Calculated properties

According to r2SCAN, quasi-harmonic to first order, hexagonal TiB2 has a mean linear thermal expansion at 300 K by r2SCAN of 5.0 10⁻⁶/K, a mean linear thermal expansion from 300 to 1000 K by r2SCAN of 7.1 10⁻⁶/K, a mean Grüneisen parameter at 300 K by r2SCAN of 1.32, a thermal expansion along a at 300 K by r2SCAN of 3.8 10⁻⁶/K, a thermal expansion along b at 300 K by r2SCAN of 3.8 10⁻⁶/K and a thermal expansion along c at 300 K by r2SCAN of 7.4 10⁻⁶/K. Measurements on it find a linear thermal expansion coefficient of 7.8 10⁻⁶/K, a linear thermal expansion coefficient of 6.6 10⁻⁶/K (hexagonal, in the basal plane, 298 to 1273 K) and a linear thermal expansion coefficient of 8.5 10⁻⁶/K (along c, 300 K, high-temperature X-ray powder diffraction).
According to r2SCAN, quasi-harmonic to first order, tetragonal chalcocite (Cu2S) has a mean linear thermal expansion at 300 K by r2SCAN of 19.4 10⁻⁶/K, a mean Grüneisen parameter at 300 K by r2SCAN of 2.17 and a thermal pressure coefficient at 300 K by r2SCAN of 5.72 MPa/K.
At the r2SCAN, quasi-harmonic to first order level, Os2TiAl in #225 shows a mean linear thermal expansion at 300 K by r2SCAN of 6.1 10⁻⁶/K, a mean linear thermal expansion from 300 to 1000 K by r2SCAN of 6.6 10⁻⁶/K and a mean Grüneisen parameter at 300 K by r2SCAN of 1.73.
At the r2SCAN, quasi-harmonic to first order level, NdGd(BO3)2 in P21/m shows a mean linear thermal expansion at 300 K by r2SCAN of 12.9 10⁻⁶/K, a mean linear thermal expansion from 300 to 1000 K by r2SCAN of 14.1 10⁻⁶/K, a mean Grüneisen parameter at 300 K by r2SCAN of 1.93 and a thermal pressure coefficient at 300 K by r2SCAN of 4.62 MPa/K.